- a-SiC:H (32 at.% Si, 57 at.% C and 11 at.% H, ρ = 2.362 g/cm³): r²SCAN+rVV10 (remark: a learned potential made the glass; this method failed its lab check; its conductivities tend to be low) AF thermal conductivity at 100 K 0.413 W/mK, AF thermal conductivity at 150 K 0.643 W/mK, AF thermal conductivity at 200 K 0.806 W/mK, AF thermal conductivity at 250 K 0.919 W/mK, AF thermal conductivity at 400 K 1.10 W/mK, AF thermal conductivity at 500 K 1.15 W/mK
- trigonal BaCu2GeS4 in P3_121: LDA theoretical E_gap 0.98 eV [lab value: band gap = 2.47 eV (powder)]
- monoclinic TiNiPd in C2/m: r2SCAN reflectivity at 450 nm 57 %, reflectivity at 550 nm 51 %, reflectivity at 633 nm 50 %, reflectivity at 650 nm 49 %
- orthorhombic-I ZrO2 in Pbca, Cr on Zr's site: r²SCAN with HSE06 band edges luminescence band width at room temperature for capture of an electron by the defect with charge 0 0.69 eV
- triclinic C16H19NO3 in P-1: r²SCAN+rVV10 nearest-neighbour bond length d(H–O) 0.99 angstrom, nearest-neighbour bond length d(C–H) 1.08 angstrom, nearest-neighbour bond length d(C–O) 1.21 angstrom, nearest-neighbour C–C distance 1.34 angstrom, nearest-neighbour bond length d(C–N) 1.44 angstrom
- tetragonal CaMg15Zn16S32 in I-4m2: r²SCANh atomic volume 21.3 A^3/atom
- low-temperature GeS2 in Fdd2: r²SCAN+rVV10 average Ge Bader charge 1.42 e, average S Bader charge -0.71 e
- hexagonal Rh2Sn3 in P6_3/mmc: r2SCAN interband contribution to ε2 at 3 eV 15, interband contribution to ε2 at 5 eV 9.3
- hexagonal TlCu(CO3)(OH) in P6_3/m: r²SCAN+U+rVV10 absolute difference between majority- and minority-spin VBM energies 0.20 eV, spin splitting between the conduction band edges 1.09 eV
- amorphous B2Hf2O7 on GaP: r²SCAN with hybrid band edges (remark: a learned potential made the glass; this method failed its lab check) conduction band lineup (insulator measured from the semiconductor) 2.254 eV, valence band lineup (semiconductor measured from the insulator) 2.831 eV
- CoUO4 in Imma: r²SCAN+U shear modulus 56.7 GPa, elastic modulus (E) 146 GPa, Poisson's ratio (μ) 0.29, volumetric mass density 8.10 g/cm³, hydrostatic bulk modulus 113 GPa, elastic anisotropy (universal index) 2.7
- hexagonal CdZnSSe in P-6m2: PBEsol lowest zone-centre optic mode frequency (negative when imaginary) 10.67 cm⁻¹
- hexagonal BaPt3In2 in P6/mmm: r2SCAN atomic volume 21.7 A^3/atom
- Pt3CuB in C2/m: r2SCAN copper electric field gradient (Vzz) 2.16 ×10²¹ V/m², electric field gradient asymmetry η at the copper nucleus 0.17, Cu NQCC (absolute value) 11.5 MHz, highest Cu NQR frequency 5.76 MHz, electric field gradient asymmetry η at the boron nucleus 0.19
- hexagonal Ca2NAt in P6_3/mmc: r2SCAN nearest-neighbour bond length d(Ca–N) 2.52 angstrom, nearest-neighbour bond length d(Ca–At) 3.37 angstrom
- trigonal InSiTe3 in P-31m, oxygen-for-tellurium substitution (OTe), in the growth that favours it most: r²SCAN+rVV10 with HSE06 band edges charge-state +2 formation energy (EF at the VB maximum) 2.12 eV, charge-state +1 formation energy (EF at the VB maximum) 2.65 eV, charge-state 0 formation energy (EF at the VB maximum) 2.36 eV